Calculated properties

Crystal & Symmetry & System & lab value & Theory & Remark & Result \\
\hline
RuIr$_3$Si$_2$ & Pmc2$_1$ & - & - & r2SCAN meta-GGA & - & reflectance (450 nm) 53 %; reflectance (550 nm) 54 %; reflectance (633 nm) 55 %; reflectance (650 nm) 56 % \\
NaIn$_3$P$_2$Te$_2$ & P$\bar{4}$m2 & - & - & WC & doubtful: the gap is so narrow that the bands may be inverted & hole mass (harmonic mean over directions) 0.799 m_e \\
RbYCuBr$_6$ & P1 & - & - & HSE06 hybrid DFT & - & computed least direct gap 2.25 eV \\
Ta$_4$C$_3$ & R3m & - & - & r2SCAN meta-GGA & - & resistivity rise at 300 K 0.43 % per K; resistivity at 77 K 8.4 μΩ cm; resistivity of 8nm wire along best of three axes at 300 K 100 μΩ cm; current weighted mean free path at 300 K 8.0 nm; Drude lifetime at 300 K 19 fs; electronic thermal conductivity by Wiedemann Franz at 300 K 11 W/(m K) \\
La$_2$Ni$_9$Sb & Cmmm & - & - & r2SCAN meta-GGA & - & states at the Fermi level per eV per atom of its element (La 5d) 0.27; states at the Fermi level per eV per atom of its element (La 4f) 0.037; states at the Fermi level per eV per atom of its element (Ni 3d) 0.69; states at the Fermi level per eV per atom of its element (Sb 5s) 0.037; states at the Fermi level per eV per atom of its element (Sb 5p) 0.19 \\
Y3NiSn7 & Amm2 & - & - & r2SCAN meta-GGA & - & unscreened plasma energy of free electrons 3.43 eV; least unscreened plasma energy over polarisations 2.67 eV; lowest plasmon 13.91 eV; plasmonic quality −ε1/ε2 at 633 nm 0.24; sunlight absorbed by an opaque piece 35 %; daylight through a 10 nm film 19 % \\
Ca$_2$Mo$_3$O$_8$ & P$\bar{1}$ & absolute temperature 300 K & - & r2SCAN+U & - & median free path (heat carriers) 38 nm; median speed (heat carriers) 3.1 km/s; median lifetime (heat carriers) 11 ps \\
Ba3Ni4Ga4 & I-43m & - & - & r2SCAN meta-GGA & - & electrons per atom (filled shells, Ba 5p) 5.9; band centre from the Fermi level (filled shells, Ba 5p) -13.63 eV; electrons per atom (filled shells, Ni 3d) 8.9; band centre from the Fermi level (filled shells, Ni 3d) -1.76 eV; electrons per atom (filled shells, Ga 4s) 1.6; band centre from the Fermi level (filled shells, Ga 4s) -6.18 eV \\
ZrMn12 & C2 & - & - & r2SCAN meta-GGA & - & energy of formation 0.0 eV/atom \\
1L-TeO$_2$/1L-In2Se3-oct & - & - & - & HSE06 with r2SCAN's spin-orbit shift & - & computed lower sheet's gap 1.50 eV; computed upper sheet's gap 3.67 eV \\
CuWO4 & P-1 & - & volume = 11.02 Å³/atom (diffraction) & r2SCAN meta-GGA & - & volume 12 Å³/atom \\
AgAsTeO$_6$ & P$\bar{3}$1c & - & - & r2SCAN meta-GGA & - & strongest infrared line 528 cm-1; strongest infrared line's intensity 2352 km/mol; total infrared intensity 5021 km/mol; highest polar longitudinal frequency 717 cm-1 \\
La$_4$AuC & C2/c & - & - & r2SCAN meta-GGA & - & states at Fermi level with spin-orbit coupling 1.03 per eV per atom \\
GdPaRu$_2$ & P4/mmm & - & - & r2SCAN meta-GGA & - & field gradient Vzz (Gd) -1.49 ×10²¹ V/m²; field gradient's asymmetry (Gd) 0.00; quadrupole coupling size (Gd) 45.7 MHz; highest NQR line (Gd) 22.9 MHz; field gradient Vzz (Ru) -1.69 ×10²¹ V/m²; field gradient's asymmetry (Ru) 0.00 \\
YbRuIrGe$_2$ & I$\bar{4}$m2 & - & - & r2SCAN meta-GGA & - & states at Fermi level with spin-orbit coupling 1.30 per eV per atom \\
RbLiHfS$_3$ & Cmcm & - & - & r2SCAN meta-GGA & - & energy above hull 6 meV/atom; cohesive energy 4.66 eV/atom; density 4.45 g/cm³; formation energy with spin-orbit coupling -1.728 eV/atom \\